{"compound": "hexagonal dieuropium trioxide", "method": "r2SCAN meta-GGA", "volume [Å³/atom]": 14.3, "lab value": "Eu2O3 (Ia-3): volume = 16.05 Å³/atom (diffraction)"}
{"compound": "hexagonal Co2Nb", "space_group": "P63/mmc, No. 194", "system": "biaxially strained by +1.6% in the (0001) plane", "method": "HSE06 hybrid DFT", "remark": "doubtful: the cells may be in different spin or electronic states, so their differences needn't come from the stated change", "net magnetic moment [μB/atom]": 1.52}
{"compound": "Nb2Se", "space_group": "C2/m", "method": "r2SCAN meta-GGA", "remark": "doubtful: it includes the strain energy of another functional's geometry", "formation energy [eV/atom]": -0.61}
{"compound": "rhombohedral HgPbLi2Br6", "space_group": "R3, No. 146", "method": "r²SCAN+rVV10", "formation energy [eV/atom]": -1.13}
{"compound": "orthorhombic Fe2CaB6", "space_group": "Immm, No. 71", "method": "r2SCAN meta-GGA", "log moment slope with log volume": 2.28, "hydrostatic bulk modulus [GPa]": 201}
{"compound": "hexagonal Mo2Rb3Br9", "space_group": "P63/mmc, No. 194", "method": "r²SCAN+U+rVV10", "vibrational free energy (50 K) [meV/atom]": 17, "vibrational free energy (100 K) [meV/atom]": 8, "vibrational free energy (200 K) [meV/atom]": -24, "vibrational free energy (298 K) [meV/atom]": -69, "vibrational free energy (600 K) [meV/atom]": -248, "vibrational free energy (1000 K) [meV/atom]": -546}
{"compound": "tetragonal Cd5Se4S", "space_group": "I-4, No. 82", "system": "temperature: 300", "method": "DFT (PBEsol)", "lattice thermal conductivity in its best direction at 300 K by the Boltzmann equation in PBEsol [W/(m K)]": 7.57, "mean lattice thermal conductivity with one isotope of each element at 300 K by the Boltzmann equation in PBEsol [W/(m K)]": 7.45, "share of the heat-carrying phonons' scattering that is by four-phonon collisions at 300 K by the Boltzmann equation in PBEsol [%]": 42.5, "free path beyond which half of the heat is carried at 300 K by the Boltzmann equation in PBEsol [nm]": 278.5, "lattice thermal conductivity along a at 300 K by the Boltzmann equation in PBEsol [W/(m K)]": 7.57, "lattice thermal conductivity along b at 300 K by the Boltzmann equation in PBEsol [W/(m K)]": 7.57}
{"compound": "trigonal CdTmTlCl6", "space_group": "P-31c, No. 163", "method": "r²SCAN+rVV10", "mean electron effective mass [m_e]": 0.74}
{"compound": "cubic AlP(110) on top of cubic TiPtSn(110)", "method": "r²SCAN+rVV10 with HSE06 band edges", "valence offset (film less substrate) [eV]": -1.04, "conduction offset (film less substrate) [eV]": 0.02}
{"compound": "rhombohedral YbCN2", "space_group": "R-3m, No. 166", "method": "HSE06 hybrid DFT", "computed band gap with spin-orbit coupling [eV]": 1.33}
{"compound": "orthorhombic lead disulfide (PbS2)", "space_group": "Pnnm, No. 58", "system": "(100)-oriented surface, d_slab = 10.8 Å", "method": "r2SCAN meta-GGA", "surface energy [J/m2]": 0.37}
{"compound": "orthorhombic Sn2MnEr", "space_group": "Pbam, No. 55", "method": "r2SCAN meta-GGA", "net moment without 4f moments [μB per formula unit]": 3.66, "magnetisation without 4f moments [T]": 0.47, "spin polarisation at Fermi level percent without 4f moments": -20}
{"compound": "monoclinic C6H6N2O4S", "space_group": "Cc, No. 9", "system": "P = 4.5 GPa", "method": "r²SCAN+D3(BJ)", "remark": "doubtful", "mean electron effective mass [m_e]": 4.09}
{"compound": "Dion–Jacobson Ta3Ba2CsO10", "system": "N_O, 2e position (0, 0.5, 0.5), grown under conditions most conducive to this defect", "method": "r²SCAN with HSE06 band edges", "remark": "further charges may be stable", "formation energy with Fermi level at valence band top (charge 0) [eV]": 2.22, "formation energy with Fermi level at valence band top (charge -1) [eV]": 3.71}
{"compound": "rhombohedral AgSr4F10", "space_group": "R-3m, No. 166", "method": "r2SCAN meta-GGA", "computed least direct gap [eV]": 0.15}
{"compound": "monoclinic RhInLi2O4", "space_group": "P2/m, No. 10", "method": "r2SCAN meta-GGA", "formation energy [eV/atom]": -1.66}
{"compound": "rhombohedral plutonium(III) iodide (PuI3)", "space_group": "R-3, No. 148", "method": "HSE06 hybrid DFT", "computed band gap [eV]": 2.73}
{"compound": "monoclinic Nb6C5", "method": "r2SCAN meta-GGA", "volume [Å³/atom]": 12.2, "lab value": "volume = 12.00 Å³/atom (diffraction)"}
{"compound": "Ni2Ge", "space_group": "P63/mmc", "system": "neutral Ni vacancy, site 2c at 1/3 2/3 0.25, Ni-rich", "method": "r2SCAN meta-GGA", "remark": "Another defect let the crystal relax to a form that is 8 meV per atom lower, so the crystal may be unstable, though in a metal so small a gain may come from the sampling of k-points", "unrelaxed formation energy [eV]": 0.43, "change of net moment [μB]": 0.0}
{"compound": "orthorhombic InSr4N", "space_group": "Cmcm, No. 63", "method": "r²SCAN+rVV10", "states at the Fermi level per eV per atom of its element (Sr 4d)": 0.41, "states at the Fermi level per eV per atom of its element (In 5s)": 0.012, "states at the Fermi level per eV per atom of its element (In 5p)": 1.06, "states at the Fermi level per eV per atom of its element (N 2p)": 0.049}
{"compound": "orthorhombic IrRhRuTi", "space_group": "Pmmm, No. 47", "method": "r2SCAN meta-GGA", "interband ε2 (3 eV)": 31, "interband ε2 (5 eV)": 8.6}
{"compound": "monoclinic PbLiRbO2", "space_group": "C2/m, No. 12", "method": "r²SCAN + spin-orbit coupling", "valence spin splitting [meV]": 0.00, "valence spin splitting coefficient α [eV Å]": 0.00, "conduction spin splitting [meV]": 0.00, "conduction spin splitting coefficient α [eV Å]": 0.00}
{"compound": "rhombohedral Al4RhIr2", "space_group": "R-3m, No. 166", "method": "DFT-LDA", "density of states within about 0.2 eV of the Fermi level [states/eV per atom]": 0.424}
{"compound": "trigonal SnLiRbCl6", "space_group": "P312, No. 149", "system": "P = 2 GPa", "method": "r2SCAN meta-GGA", "computed smallest direct gap [eV]": 3.653}